tetragonal Ba$_{2}$ZrO$_{4}$(001)/tetragonal ZrO$_{2}$(001) stack; r2SCAN+rVV10 with HSE06 band edges; E$_{v}$(Ba$_{2}$ZrO$_{4}$) - E$_{v}$(ZrO$_{2}$): 3.77 eV; E$_{c}$(Ba$_{2}$ZrO$_{4}$) - E$_{c}$(ZrO$_{2}$): 2.69 eV
K$_{3}$Ta$_{2}$AsS$_{11}$ (space group Cc, monoclinic); revPBE (remark: it relaxed far from the starting structure); formation enthalpy: -0.81 eV/atom
BiMoN$_{3}$ (space group Ama2, orthorhombic), +2% [100] uniaxial strain; GGA-PBEsol; electron effective mass m*: 0.36 m_0
C6H3N5 (space group P21/c); r2SCAN+rVV10 shifted to the HSE06 gap; long-wavelength index of refraction: 1.86; ε$_{∞}$: 3.47; n(589 nm): 1.94; long-wavelength Δn: 0.501; birefringence at a wavelength of 589 nm: 0.590; reciprocal dispersive power: 15
AgAu$_{6}$Zn$_{4}$ (space group I$\bar{4}$2m, tetragonal); r2SCAN meta-GGA; N_4d(E$_{F}$) of Ag in states/(eV·Ag atom): 0.051; N_5d(E$_{F}$) of Au in states/(eV·Au atom): 0.055; N_3d(E$_{F}$) of Zn in states/(eV·Zn atom): 0.006
FrKPo4 (space group P4/mmm); r2SCAN+rVV10; K 3p PDOS per atom integrated over occupied states: 6.0; centre of gravity of the occupied K 3p states with respect to the Fermi energy: -14.58 eV; Po 6p PDOS per atom integrated over occupied states: 4.4; centre of gravity of the occupied Po 6p states with respect to the Fermi energy: -2.31 eV
lanthanum trifluoride (space group Pnma, orthorhombic); r2SCAN meta-GGA; electron DOS effective mass: 42 m_0; conduction-band effective DOS at 300 K: 6.8e+21 per cm³; energy offset of the second conduction band from the first: 0.00 eV; effective hole mass: 6.6 m_0; m$_{dh}$*: 7.8 m_0; valence-band effective DOS at 300 K: 5.5e+20 per cm³
Ni$_{5}$MnO$_{4}$(BO$_{3}$)$_{2}$ (space group Pmc2$_{1}$, orthorhombic); r2SCAN+U; average Bader volume of Ni: 8.4 Å³; average Bader volume of Mn: 7.5 Å³; average Bader volume of B: 1.5 Å³; average Bader volume of O: 11.4 Å³
ZnMnO$_{3}$ (space group Pnma, orthorhombic); r2SCAN+U; calculated band gap: 1.14 eV
potassium molybdate(VI) (space group Fd$\bar{3}$m, cubic); r2SCAN meta-GGA; V/N: 17.5 Å³/atom; vs experiment: K2MoO4 (C2/m): volume 18.21 Å³/atom (diffraction)
HfTi3V8N4 (space group I4mm); GFN1-xTB (tight binding); V/N: 11.0 Å³/atom
InGaS3 (space group R3m); r2SCAN+rVV10; crystal density: 4.25 g/cc; E$_{compound}$ − E$_{competing}$ phases: 21 meV atom⁻¹; cohesive energy of the solid: 3.76 eV/atom
PbSiGe$_{6}$ (space group I$\bar{4}$, tetragonal); DFT-LDA; lowest optical-branch frequency at the BZ center (negative for an imaginary mode): 64.13 1/cm
Ir2ZrAl (space group P4/mmm); r2SCAN meta-GGA; incompressibility: 227 GPa
In4GaP4As (space group Imm2); r2SCAN meta-GGA; electron effective mass m*: 0.07 m_0
SrTaO3 (space group Pnma); r2SCAN meta-GGA; vibrational free energy at 50 K: 57 meV atom⁻¹; vibrational free energy at 100 K: 54 meV atom⁻¹; vibrational free energy at 200 K: 42 meV atom⁻¹; vibrational free energy at 298 K: 22 meV atom⁻¹; vibrational free energy at 600 K: -79 meV atom⁻¹; vibrational free energy at 1000 K: -269 meV atom⁻¹
Ti$_{6}$Ge$_{2}$N$_{9}$ (space group R$\bar{3}$m, rhombohedral); r2SCAN meta-GGA; minimum plasma energy over polarizations: 0.19 eV; ratio of the second-largest to the largest principal plasma energy: 1; solar absorptance of a flat surface: 41 %; visible light transmission (VLT) at 10 nm film thickness: 79 %; plasmonic figure of merit −ε′/ε″ at 800 nm: 3.99; R(800 nm): 86 %
Mg4Ag15Sn (space group P4/mmm); r2SCAN meta-GGA; wavelength of the dip in R(λ): 480 nm; reflectivity at the dip wavelength: 58 %
cubic Pb(111)/rhombohedral CaPtF$_{6}$(01$\bar{1}$2); r2SCAN+rVV10; shortest interatomic distance across the interface: 2.35 Å; interface dipole (ID): -1.40 eV
MgCd$_{2}$S$_{2}$Se (space group Imm2, orthorhombic); r2SCAN meta-GGA; cell parameter a: 4.170 Å; unit-cell parameter b: 4.184 Å; lattice parameter c: 17.61 Å; crystal density: 4.240 g/cc; ⟨d$_{NN}$⟩: 2.523 Å
V$_{3}$CrIr$_{4}$(201) surface (space group P4/mmm, tetragonal); r2SCAN meta-GGA (remark: on (201), with the saddle 0.70 eV below the gas); energy barrier for dissociating gaseous H$_{2}$O on the surface (r²SCAN): 0.00 eV
NaLi$_{6}$TaO$_{6}$ (space group R$\bar{3}$m, rhombohedral); r2SCAN meta-GGA; mean Bader charge on sodium atoms: 0.89 e; mean Bader charge on lithium atoms: 0.88 e; mean Bader charge on tantalum atoms: 3.00 e; mean Bader charge on oxygen atoms: -1.53 e
CsAuCl4 (space group C2/c); r2SCAN+rVV10; distance to the convex hull: 0.0 meV atom⁻¹; cohesive energy of the solid: 2.85 eV/atom; crystal density: 4.34 g/cc; energy of formation including the spin-orbit interaction: -1.219 eV/atom; vs experiment: density 4.118 g/cm³ (monoclinic)
Pt$_{2}$RhSb(111) surface (space group P4/mmm, tetragonal), outermost layer Pt$_{2}$RhSb, subsurface Pt$_{2}$RhSb; r2SCAN meta-GGA; WF: 4.89 eV
Fe2Al9 (space group P21/c), (111) surface, ending in Al over Al and 2 Al; r2SCAN meta-GGA; direction-averaged surface stress (tensile positive): 1.1 N/m
fcc platinum, Sc as a dilute alloying solute; r2SCAN meta-GGA (remark: it replaces Pt); solution enthalpy referenced to the pure solute element: -4.41 eV; solution energy at the solubility limit: 0.25 eV; solute-induced volume change: 2.0 Å³ per solute atom; E$_{bind}$ of the solute with its most strongly bound neighboring vacancy: -0.11 eV
Rb$_{2}$Ni$_{3}$S$_{4}$ (space group P6$_{3}$/mmc, hexagonal); r2SCAN shifted to the HSE06 gap; long-wavelength index of refraction: 2.33; ε$_{∞}$: 5.44; n(589 nm): 2.55; long-wavelength Δn: 0.155; birefringence at a wavelength of 589 nm: 0.154; direct-transition absorption onset at α = 1 × 10⁴ cm⁻¹: 2.66 eV
Zr$_{2}$PN (space group P6$_{3}$/mmc, hexagonal); r2SCAN meta-GGA; electric field gradient V$_{zz}$ at N: -0.04 ×10²¹ V/m²; N quadrupolar asymmetry parameter η$_{Q}$: 0.00; magnitude of e²qQ/h at the N site: 0.020 MHz; highest N NQR frequency: 0.015 MHz
Sr$_{4}$Y$_{4}$Mn$_{2}$Fe$_{3}$Zr$_{3}$O$_{24}$ (space group P2$_{1}$/c, monoclinic); r2SCAN meta-GGA (remark: the magnetic order is undecided); maximum local magnetic moment: 3.78 μB; μ$_{0M}$: 0.00 T; absolute value of the spin polarization at E$_{F}$: 0.00 %; energy gain of the FM state over the most stable alternative spin configuration: -138 meV per magnetic atom
NbTi$_{2}$RuN$_{4}$ (space group P3m1, trigonal); GGA-PBEsol; V/N: 9.8 Å³/atom
La2HfO5 (space group Cmcm); r2SCAN meta-GGA; formation enthalpy: -3.69 eV/atom
Y2AgBiO6 (space group R3); r2SCAN meta-GGA; elastic stiffness constant C$_{11}$: 191 GPa; elastic stiffness constant C$_{12}$: 113 GPa; elastic stiffness constant C$_{13}$: 61.3 GPa; elastic stiffness constant C$_{33}$: 110 GPa; elastic stiffness constant C$_{44}$: 37.6 GPa; elastic stiffness constant C$_{14}$: -1.1 GPa